Experimental results

formula	volume of the unit cell (lab-measured) [Å³]
K2O (Fm-3m, 12 atoms per cell, diffraction)	266.6